First-principles data

When CuBS2 (I-42d) is measured, the optical gap is 3.61 eV (at an unstated temperature, by diffuse reflectance, on a powder). When CuBS2 in I-42d is calculated with TASK, the computed band gap is 2.31 eV.

When tetragonal Pb4CdTe5 in I4/mmm is calculated with PBEsol, the elastic tensor component C33 is 121.1 GPa, the elastic tensor component C44 is 13.43 GPa, the isotropic Poisson ratio (VRH) is 0.265, the longitudinal sound velocity v_l (polycrystalline) is 3.110 km/s, the transverse acoustic velocity v_T in polycrystalline form is 1.758 km/s and the Θ_D (elastic) is 183.0 K.

When trigonal ZnGeSe2 in P3m1 is calculated with r2SCAN and r2SCAN+rVV10, the refractive index for light polarized perpendicular to the c axis is 3.337 and the refractive index for light polarized along the c axis is 3.098.

When monoclinic ScBr2I in C2/m (+2.4% biaxial strain parallel to (001)) is calculated with r2SCAN+D3(BJ), the V/N is 34.5 A^3/atom.

We ran rVV10 on monoclinic PtSn2S3Se3 in Cm (pressure: 1 GPa) and found that its lowest zone-centre optic mode frequency (negative when imaginary) is 54.06 cm-1.

When an As-on-Sb substitution (site 5 of 6) in monoclinic AlGa5Sb6 in Pm (substituted fraction x = 1/12) is calculated with PET-MAD-S 1.6 (machine-learned potential), the substitutional energy is -0.22 eV.

When orthorhombic Sn2InLi3 in Cmcm is calculated with r2SCAN+rVV10, the magnetic moment is 0.00 μB per atom.

When Pm-3m Sr3BiN (110) on C2/m As2Te3 (001) is calculated with r2SCAN+rVV10, the work of separation is 1.24 J/m2, the d_min (film–substrate) is 1.78 Å and the dipole-induced potential shift at the interface is -2.61 eV.

We ran HSE06 on cubic InPd2Li in Fm-3m (remark: without LO-TO splitting) and found that its top zone-centre optical mode is 345 cm-1.

When monoclinic Ga4B2N4AsP in Cm is calculated with HSE06, the Hill shear modulus is 114.2 GPa, the Young's modulus E in the Hill approximation is 281.9 GPa, the ΔE_mix vs. Imm2 Ga2BN2P and Imm2 Ga2BN2As is 1.700 meV atom⁻¹, the isotropic Poisson ratio (VRH) is 0.234, the hardness (Vickers, empirical estimate) is 17.25 GPa and the longitudinal sound velocity v_l (polycrystalline) is 7.796 km/s.

We ran r2SCAN on orthorhombic NiCo6Ti5 in Immm and found that its V/N is 12.8 A^3/atom.

When holes in triclinic Ta2Bi4O11 in P-1 is calculated with r2SCAN + spin-orbit coupling (remark: The holes are so heavy that they may hop rather than move in bands, which the calculation assumes), the Seebeck coefficient at 300 K and a carrier concentration of 1e+18 cm⁻³ is 707 μV/K, the Seebeck coefficient at 300 K and a carrier concentration of 1e+19 cm⁻³ is 508 μV/K, the Seebeck coefficient at 300 K and a carrier concentration of 1e+20 cm⁻³ is 310 μV/K and the Seebeck coefficient at 300 K and a carrier concentration of 1e+21 cm⁻³ is 114 μV/K.

In experiments on VInO4 (Cmcm), a = 5.733, b = 8.501, c = 6.559 Å (powder XRD, on the paper's own axes). In experiments on VInO4 (phase not stated), the density is 4.61 g/cm³ (crystalline phase). We ran r2SCAN on orthorhombic VInO4 and found that its mass density is 4.690 g/cm³, its average nearest-neighbour interatomic distance is 1.776 Å, its lattice parameter a is 5.745 Å, its length of lattice vector b is 8.523 Å, its length of lattice vector c is 6.645 Å and its mean distance between the indium site and the 6 closest atoms is 2.165 Å.

When a neutral Ba vacancy defect in tetragonal Mn2YBaO5 in P4/nmm (μ_Ba at the Ba-rich limit) is calculated with r2SCAN+U, the formation energy before relaxation is 6.52 eV and the total magnetic moment change ΔM is 0.0 Bohr magnetons.

When Im-3m W (110) on P63/mmc Re (10-10) is calculated with r2SCAN+rVV10, the work of separation is 5.92 J/m2, the d_min (film–substrate) is 2.46 Å and the ΔΦ (W relative to Re) is 0.237 eV.

We ran r2SCAN+rVV10 on monoclinic HgRb2I4 in P21/m and found that its E_form is -1.14 eV per atom.

We ran r2SCAN+U on Ba3MnSn2O9 in P-3m1 (at 300 K) and found that its cubic anharmonic force as a percentage of the harmonic force at classical thermal displacements is 16, its four-phonon share of heat-carrying phonon scattering in per cent is 6 and its off-diagonal contribution to lattice thermal conductivity in percent is 7.

We ran r2SCAN+rVV10 with HSE06 band edges on the P-1 Bi4O7 (010)/P-6m2 InSe (0001) heterointerface and found that its valence band discontinuity ΔE_v (positive if higher in Bi4O7) is 0.545 eV and its conduction band discontinuity ΔE_c (positive if higher in Bi4O7) is 1.53 eV.

We ran HSE03 on tetragonal Al4NP2Sb in P-4m2 and found that its bulk modulus B is 93 GPa.

When CuVS2 in R3m is calculated with r2SCAN, the V quadrupolar coupling magnitude is 3.78 MHz and the frequency of the uppermost V NQR line is 0.784 MHz.

We ran r2SCAN on orthorhombic Co6Ti5Mg in Immm and found that its magnetic moment is 0.33 μB per atom.

When orthorhombic Zn2AgBa in Cmcm is calculated with r2SCAN, the electric field gradient V_zz at Ba is -7.19 ×10²¹ V/m², the quadrupole asymmetry parameter for barium is 1, the Ba quadrupolar coupling magnitude is 41.0 MHz, the frequency of the uppermost Ba NQR line is 23.7 MHz, the electric field gradient V_zz at Ag is 11.6 ×10²¹ V/m² and the quadrupole asymmetry parameter for silver is 0.46.

When SrCa2Pd6PtB2 in R-3m is calculated with r2SCAN, the spectral width of the indefinite-permittivity range is 0.00 eV and the mean interband ε″ (800–2500 nm) is 42.

When LaAuSb in Cm is calculated with HSE06, the computed band gap is 0.00 eV.

We ran SOGGA11 on orthorhombic Cd3Hg2Se4Te in Imm2 (+1% biaxial strain parallel to (100)) and found that its elastic strain energy is 0.890 meV atom⁻¹ and its average in-plane normal stress (+ tensile, − compressive) is 0.627 GPa.

When amorphous Pb0.31Ti0.29Bi0.21La0.19Ox is calculated with r2SCAN+rVV10 (remark: a learned potential made the glass), the ρ is 6.949 g/cm³, the elastic modulus (E) is 52.6 GPa, the mean coordination of the cations is 5.26, the mean nearest-neighbour bond distance is 2.256 Å and the ΔE_f is -2.47 eV per atom.

When holes in CdGaSbTe in R3m is calculated with r2SCAN + spin-orbit coupling (remark: The undoped crystal's own electrons and holes change the coefficient by 10 μV/K or more up to 10¹⁸ per cm³ at 300 K, up to 10¹⁹ at 600 K and up to 10¹⁹ at 900 K, and the second set's often at heavier doping and lower temperature too. Those values, of which some even have their sign reversed, hang on the gap, and on giving electrons and holes the same relaxation time. r2SCAN usually makes a gap too narrow. HSE06 gives these bands a gap of 0.41 eV), the Seebeck coefficient at 300 K and a carrier concentration of 1e+18 cm⁻³ is 283 μV/K, the Seebeck coefficient at 300 K and a carrier concentration of 1e+19 cm⁻³ is 162 μV/K, the Seebeck coefficient at 300 K and a carrier concentration of 1e+20 cm⁻³ is 81 μV/K and the Seebeck coefficient at 300 K and a carrier concentration of 1e+21 cm⁻³ is 25 μV/K.

We ran r2SCAN on cubic CdAuSb in F-43m and found that its real dielectric function ε_1(633 nm) is 10 and its Im(ε) at 633 nm is 19.

We ran r2SCAN+SOC on tetragonal SnAl2ZnN4 in I-42m and found that its E_form is -0.83 eV per atom.

When rhombohedral BeRb4AsP in R3m is calculated with r2SCAN, the V/N is 37.4 A^3/atom.

We ran HSE06 on the orthorhombic CuHoS2 (001) surface in Pnma (outermost layer Cu, subsurface half a layer of S and 2 Ho, from the bulk band edges) (remark: 4f levels left out) and found that its valence band maximum below the vacuum level is 6.08 eV.

When tetragonal AlGa8Sc2 in P4/mmm is calculated with r2SCAN, the Sc 3d electron count per atom (filled states) is 2.1, the DOS-weighted average of E − E_F over occupied Sc 3d states is -2.25 eV, the Ga 4s electron count per atom (filled states) is 1.1, the DOS-weighted average of E − E_F over occupied Ga 4s states is -6.22 eV, the Ga 4p electron count per atom (filled states) is 2.0 and the DOS-weighted average of E − E_F over occupied Ga 4p states is -3.75 eV.